DFT results

ordered CdTe0.5S0.5 (P-4m2) was studied in r2SCAN+rVV10, where its first moment of the normalized cadmium partial phonon density of states equals 96 cm-1, its first moment of the normalized tellurium partial phonon density of states equals 112 cm-1 and its first moment of the normalized sulfur partial phonon density of states equals 233 cm-1.
Within r²SCAN, RhCoBaGe2 (I-4m2) is found to have a mean Bader effective charge QB of Ba of 1.28 e, a mean Bader effective charge QB of Co of -0.08 e, a mean Bader effective charge QB of Rh of -0.66 e and a mean Bader effective charge QB of Ge of -0.27 e.
Within r2SCAN+rVV10, YLi3Br4Cl2 (C2) is found to have a mean atomic volume of 24.2 Å^3/atom.
SnCu2MgSSe3 (Cm) was studied in PET-OMat-S (machine-learned potential), where its lowest Γ-point phonon frequency excluding acoustic modes (imaginary reported as negative) equals 54.76 cm-1.
Cl migration by the interstitial mechanism in AlN (wurtzite, charge -1) was studied in RPA+ on HSE06's orbitals (remark: r2SCAN's barrier changed by +0.32 eV from the smaller supercell to the larger, so it may not be converged in the cell's size; r2SCAN's value in the smaller cell, where this and the later corrections are taken, differs from the larger cell's by 0.33 eV; this method missed its lab check), where its activation energy for migration in the (0 0 1) plane equals 1.22 eV.
Within r²SCAN, Zn4K2Cs2SbP3 (Cm) (remark: doubtful) is found to have a CBM effective mass of 0.44 m_0.
Within r²SCAN, Pt3Ni2 (R-3m) is found to have a Ni 3d projected DOS at the Fermi level (states/eV per Ni atom) of 0.30 and a Pt 5d projected DOS at the Fermi level (states/eV per Pt atom) of 0.46.
Within r2SCAN+rVV10, CoY7I12 (R-3) is found to have a shear modulus of 14.5 GPa, an elastic modulus of 35.6 GPa, a negative ratio of transverse to axial strain of 0.23, a theoretical density of 5.04 g/cm3, a modulus of hydrostatic compression of 21.6 GPa and a universal anisotropic index of 0.20.
Within r²SCAN, MgZnSi2As4 (I-4) is found to have a mean atomic volume of 22.4 Å^3/atom.
the SiO2(101) (P41212)/tetragonal Sr4As2O(101) heterointerface, fit 2 was studied in r2SCAN+rVV10 with HSE06 band edges, where its valence band offset (SiO2 relative to Sr4As2O) equals -5.14 eV and its conduction band offset (SiO2 relative to Sr4As2O) equals 0.665 eV.
Within PBEsol, the (10-11) surface plane of CuNi (R-3m) (6.4 Å film) is found to have a surface energy γ of 2.21 J/m^2.
Within r²SCAN, Ba2Cm(BO3)2Cl (P21/m) is found to have a CBM effective mass of 0.72 m_0.
Rh2O3(II)-type indium sesquioxide (-3% biaxial strain in the (010) plane) was studied in PBEsol, where its computed band-gap energy equals 1.01 eV. As measured, unstrained In2O3 (bixbyite) has a band gap of 2.7 eV (approximate, at zone centre, ARPES).
fluorite plutonium(IV) oxide was studied in r2SCAN+U, where its mean Bader effective charge QB of Pu equals 2.51 e and its mean Bader effective charge QB of O equals -1.26 e.
SnTiZrC (P-3m1) was studied in r²SCAN, where its Fermi-level density of states g(EF) in the presence of SOC equals 0.41 per eV per atom.
RbAlO2 (Fd-3m) was studied in r²SCAN, where its energy above the convex hull equals 22 meV atom⁻¹, its atomization energy per atom equals 5.27 eV per atom and its theoretical density equals 3.71 g/cm3.
The (001) surface plane of Co7Ti2 (Fmmm) (5.8 Å film) was studied in r²SCAN (remark: doubtful), where its electronic density of states near the Fermi level (within about 0.2 eV) equals 1.187 states/eV per atom, its spin polarisation in the vicinity of the Fermi level equals -50.82 % and its largest atomic spin magnetic moment equals 1.881 Bohr magnetons.
Within r²SCAN, WTi (Amm2) is found to have a one-dimensional r.m.s. amplitude of vibration of titanium atoms at 298 K of 0.072 Å and a one-dimensional r.m.s. amplitude of vibration of tungsten atoms at 298 K of 0.060 Å.
CaRbH2F (P4/mmm) was studied in N12, where its lowest Γ-point phonon frequency excluding acoustic modes (imaginary reported as negative) equals 66.60 cm-1, its mean electronic dielectric constant ε∞ equals 2.748, its long-wavelength refractive index n∞ averaged over polarisation directions equals 1.658 and its birefringence Δn (ne − no) equals -0.046.
Ca2Ni3O8 (C2/m) was studied in r2SCAN+U, where its net spin moment equals 0.00 Bohr magnetons per atom.
Within r2SCAN+U, CoNa4O3 (Cc) is found to have a Vzz(Co) of 3.32 ×10²¹ V/m², a ηQ(Co) of 0.55, a size of the Co NMR quadrupolar coupling CQ of 33.7 MHz and a Co NQR frequency ν_NQR (highest line) of 7.00 MHz.
FeNbO4 (P-421m) was studied in a learned potential, harmonic, on a structure that the potential relaxed and DFT didn't, where its minimum optical mode frequency at Γ from a machine-learning force field (MLFF, imaginary modes negative) equals 84 cm-1, its highest zone-centre mode wavenumber from an ML force field neglecting LO/TO splitting equals 845 cm-1, its MLIP-predicted frequency of the softest cell-doubling mode (negative for an unstable mode) equals -38 cm-1, its wavenumber of the largest imaginary mode from a machine-learned force field (written as negative, 0 if absent) equals -38 cm-1 and its upper limit of the phonon spectrum predicted by an ML potential equals 846 cm-1. In the lab, FeNbO4 (monoclinic, ordered wolframite type, P2/c) shows a highest zone-centre phonon of 818 cm⁻¹ (powder, Raman).
Pd5Sr4P5 (Cmcm) was studied in PBEsol, where its SC gap equals 0.018 meV, its London penetration length equals 72 nm, its coherence length in the superconducting state equals 4100 nm, its γ (with electron-phonon mass enhancement) equals 15 mJ/(K² mol of formula units), its N_↑(EF) + N_↓(EF) equals 0.33 per eV per atom and its ωp equals 3.2 eV.
Y4Sb3Te (Pmmm) was studied in PBEsol with spin–orbit coupling, where its room-temperature resistivity equals 20.0 micro-ohm cm.
Within r²SCAN, Cu2Mg9Y (I41/amd) is found to have an intraband plasma frequency of 3.54 eV, a r.m.s. Fermi speed of 5.06 ×10⁵ m/s, a product of resistivity and mean free path of 22.1 ×10⁻¹⁶ Ω m², a minimum plasma energy ħω_p of 2.99 eV, a ħω_p (max) of 3.79 eV and a product of bulk resistivity and mean free path (ρ0λ) along the optimal axis of 19.5 ×10⁻¹⁶ Ω m².
silver(II) fluorosulfate (P-1) was studied in r2SCAN+rVV10, where its C44 equals 13.6 GPa, its C55 equals 10.1 GPa, its C66 equals 9.4 GPa, its C14 equals 7.2 GPa, its C15 equals 1.7 GPa and its C16 equals -0.9 GPa.
RuMo2V3 (P4/mmm) was studied in r²SCAN, where its L* equals 83, its CIE a* equals 1, its b* coordinate in CIELAB colour space equals 2 and its CIELAB chroma C* equals 2.
Within r²SCAN, Cu13Si2 (P-1) is found to have an intraband plasma frequency of 6.00 eV, a r.m.s. Fermi speed of 7.71 ×10⁵ m/s, a product of resistivity and mean free path of 11.0 ×10⁻¹⁶ Ω m², a minimum plasma energy ħω_p of 5.73 eV, a ħω_p (max) of 6.30 eV and a product of bulk resistivity and mean free path (ρ0λ) along the optimal axis of 9.99 ×10⁻¹⁶ Ω m².
Within r²SCAN, ZrAlCuS4 (Imma) is found to have a Pugh's ratio B/G of 2.25, a vl of 6.08 km/s, a transverse acoustic velocity of 3.21 km/s, an average sound velocity of 3.59 km/s, a Debye characteristic temperature of 400 K and an amorphous limit of the lattice thermal conductivity of 0.98 W/m·K.
Te2Se (R3m) (-2% biaxial strain in the (0001) plane) was studied in r2SCAN0, where its computed Eg^dir equals 1.692 eV.
IrNiSbO6 (P42nm) was studied in r2SCAN+U and HSE06 (remark: signs depend on the cell's orientation), where its piezoelectric modulus e15 equals -0.16 C/m2, its piezoelectric modulus e31 equals -0.04 C/m2 and its piezoelectric modulus e33 equals 0.14 C/m2.
Within r2SCAN+rVV10, TlNaCl3 (R3) is found to have an energy above the convex hull of 27 meV atom⁻¹, an atomization energy per atom of 2.95 eV per atom, a theoretical density of 4.06 g/cm3 and an E_form (SOC) of -1.438 eV per atom.